DFT results

With r2SCAN+U, we obtain for NaCuPd2F8 in C2/m a calculated minimum vertical gap between the valence and conduction bands of 0.46 eV. Calculations on ZrCuSiAs-type LaZnAsO with HSE06 yield a calculated minimum vertical gap between the valence and conduction bands of 1.32 eV and a calculated SOC-corrected band gap of 1.20 eV. Experiment gives it an optical gap of 1.5 eV (direct allowed; weak absorption tail below 3 eV, assigned with bulk data and calculations, optical absorption) and a band gap of 1.5 eV (tetragonal ZrCuSiAs-type, quoted from earlier work). Calculations on K2Fe(HPO4)(H2PO4)F2 in P21 with HSE06 yield a calculated minimum vertical gap between the valence and conduction bands of 4.36 eV. With HSE06, we obtain for SrGeS2 in Pm a calculated minimum vertical gap between the valence and conduction bands of 1.41 eV and a calculated SOC-corrected band gap of 1.39 eV. Calculations on K3Sr2BiO6 in C2/m with r2SCAN yield a calculated minimum vertical gap between the valence and conduction bands of 2.11 eV and a calculated SOC-corrected band gap of 2.10 eV. With HSE06, we obtain for TlBaNpS4 in I4mm a calculated minimum vertical gap between the valence and conduction bands of 1.49 eV. With HSE06, we obtain for SrSnF6 in R-3 a calculated minimum vertical gap between the valence and conduction bands of 8.12 eV, a calculated SOC-corrected band gap of 8.11 eV and a calculated minimum vertical band gap in the presence of SOC of 8.11 eV. Calculations on wolframite-type NiMoO4 in P2/c with HSE06 yield a calculated minimum vertical gap between the valence and conduction bands of 3.35 eV. In experiments on it, the band gap is 1.7 eV (polycrystal, 295 K, optical reflectance edge).